With r²SCAN+rVV10, we obtain for SnSbSe2Br (P21/m) a calculated least direct gap of 0.77 eV and a calculated band gap with spin-orbit coupling of 0.73 eV. Calculations on Pt₇Pd₂Sr₃ (R3̄m, No. 166) with r2SCAN meta-GGA yield a field gradient Vzz (Pd) of -6.46 ×10²¹ V/m², a field gradient's asymmetry (Pd) of 0.00, a quadrupole coupling size (Pd) of 103 MHz and a highest NQR line (Pd) of 30.9 MHz. With r2SCAN meta-GGA, we obtain for ZnMg₂CaF₈ (Cmmm, No. 65) (600 K) a cubic forces at classical thermal displacements percent of harmonic of 29, a four phonon percent of heat carrying phonons scattering of 23 and a tunnelling percent of conductivity of 27. With AMSET without the carriers' screening of phonons (r²SCAN's bands fitted to HSE06's, with spin-orbit coupling), we obtain for 1T-tin diselenide (P3̄m1, No. 164) (temperature: 600, bands: hse06, carriers: electrons, doping: 19) a mobility of electrons at 600 K by AMSET of 50 cm²/(V s), a mobility of electrons at 600 K by AMSET along the second-best axis of 53 cm²/(V s), a share of polar phonons in the pure crystal's scattering of electrons at 600 K of 91 %, a rate at which polar phonons scatter electrons in the pure crystal at 600 K of 104.0 per ps, a mobility with 10¹⁹ electrons per cm³ at 600 K by AMSET of 44 cm²/(V s) and a conductivity with 10¹⁹ electrons per cm³ at 600 K by AMSET of 71 S/cm. Calculations on RhAc₂K₂O₇ (R3̄c, No. 167) with r2SCAN meta-GGA yield a hole mass (in the ab plane) of 5.2 m_e and a hole mass (along c) of 2.2 m_e. With r2SCAN meta-GGA, we obtain for Rh₃Mg₂O₈ (C2/m, No. 12) a states at the Fermi level of 0.36 per eV per atom. Calculations on PaCeSe₃ (Pnma, No. 62) with r²SCAN+rVV10 yield a cohesive energy of 5.76 eV/atom and a density of 7.72 g/cm³. With DFT (PBEsol), we obtain for PtLa₂Se (R3̄m, No. 166) (remark: doubtful) a mean Fermi velocity of 2.846 10⁵ m/s. Calculations on a Sn substitutional on Si (Sn_Si) in Si₄N₂O₅ glass (site-to-site average) with HSE06 hybrid DFT (remark: this method failed its lab check in oxides; a learned potential made the glass; HSE06 spreads holes too much in silica; the carrier often lies away from the defect) yield a transition level above valence band (+1/0) of 0.13 eV and a transition level below conduction band (+1/0) of 5.33 eV. Calculations on Sr3Mg3Ga8 (Immm) with r2SCAN meta-GGA yield a calculated band gap of 0.00 eV. With r²SCAN+rVV10, we obtain for SnGeSe₂ (P2₁/m, No. 11) a colour CIELAB (L*) of 84, a colour CIELAB (a*) of -2, a colour CIELAB (b*) of 0.00 and a colour CIELAB (C*) of 2. Calculations on CuSO₄ (copper sulfate) (Pban, No. 50) with r²SCAN+rVV10 yield a volume of 11.4 Å³ per atom. When CuSO4 (Pnma) is measured, the volume is 11.27 Å³/atom (100 K, diffraction).